- NiPd4In5 (#123): PET-OMat, by thermodynamic integration melting point predicted by a universal machine-learning interatomic potential 810 K, melting enthalpy ΔHm from a foundation-model potential 94 kJ/mol, ΔV_fus/V from a universal MLIP 7.9 %
- Zr5BeSn3 (#193): PET-OMAD, by thermodynamic integration melting point predicted by a universal machine-learning interatomic potential 2135 K, melting enthalpy ΔHm from a foundation-model potential 350.1 kJ/mol, ΔV_fus/V from a universal MLIP 6.7 %
- cubic perovskite RbCaF3: PET-MAD, by thermodynamic integration melting point predicted by a universal machine-learning interatomic potential 1323 K, melting enthalpy ΔHm from a foundation-model potential 82.5 kJ/mol, ΔV_fus/V from a universal MLIP 18.8 %; vs lab value: melting point 1383 K
- delta-TiN: PET-MAD, by thermodynamic integration melting point predicted by a universal machine-learning interatomic potential 3965 K, melting enthalpy ΔHm from a foundation-model potential 128.8 kJ/mol, ΔV_fus/V from a universal MLIP 24.3 %; vs lab value: melting point 2930 °C, or 3203 K (NaCl type, at 0.1 MPa)
- Sc3Pt4Si4 (#71): PET-MAD, by thermodynamic integration melting point predicted by a universal machine-learning interatomic potential 1629 K, melting enthalpy ΔHm from a foundation-model potential 305 kJ/mol, ΔV_fus/V from a universal MLIP 7.0 %
- ScIrB2 (#62): PET-MAD, by thermodynamic integration melting point predicted by a universal machine-learning interatomic potential 1866 K, melting enthalpy ΔHm from a foundation-model potential 116.4 kJ/mol, ΔV_fus/V from a universal MLIP 9.6 %
- TiCu4 (Pnma): PET-MAD, by thermodynamic integration melting point predicted by a universal machine-learning interatomic potential 1231 K, melting enthalpy ΔHm from a foundation-model potential 64.5 kJ/mol, ΔV_fus/V from a universal MLIP 4.0 %; vs lab value: melting point 870 °C, or 1143 K (β, incongruent, peritectic)
- Y4PtGa12 (#229): PET-MAD, by thermodynamic integration melting point predicted by a universal machine-learning interatomic potential 1136 K, melting enthalpy ΔHm from a foundation-model potential 301 kJ/mol, ΔV_fus/V from a universal MLIP 8.5 %
- ScZrSi2 (P21/m): PET-MAD, by thermodynamic integration melting point predicted by a universal machine-learning interatomic potential 2048 K, melting enthalpy ΔHm from a foundation-model potential 140.8 kJ/mol, ΔV_fus/V from a universal MLIP 6.8 %
- TiNbAl6 (#123): PET-MAD, by thermodynamic integration melting point predicted by a universal machine-learning interatomic potential 1843 K, melting enthalpy ΔHm from a foundation-model potential 276.0 kJ/mol, ΔV_fus/V from a universal MLIP 10.3 %
- NpPd2Ge2 (#139): PET-OMat, by thermodynamic integration melting point predicted by a universal machine-learning interatomic potential 937 K, melting enthalpy ΔHm from a foundation-model potential 69.0 kJ/mol, ΔV_fus/V from a universal MLIP 0.1 %
- Hf5CuSn3 (#193): PET-MAD, by thermodynamic integration melting point predicted by a universal machine-learning interatomic potential 1947 K, melting enthalpy ΔHm from a foundation-model potential 283.5 kJ/mol, ΔV_fus/V from a universal MLIP 7.0 %
- MgCuAl (#63): PET-MAD, by thermodynamic integration melting point predicted by a universal machine-learning interatomic potential 957 K, melting enthalpy ΔHm from a foundation-model potential 48.9 kJ/mol, ΔV_fus/V from a universal MLIP 7.1 %
- Zr5Sn3B (P63/mcm): PET-MAD, by thermodynamic integration melting point predicted by a universal machine-learning interatomic potential 2410 K, melting enthalpy ΔHm from a foundation-model potential 415.8 kJ/mol, ΔV_fus/V from a universal MLIP 9.0 %
- Zr3Ti2Sn3C (#193): PET-MAD, by thermodynamic integration melting point predicted by a universal machine-learning interatomic potential 2097 K, melting enthalpy ΔHm from a foundation-model potential 374.4 kJ/mol, ΔV_fus/V from a universal MLIP 9.7 %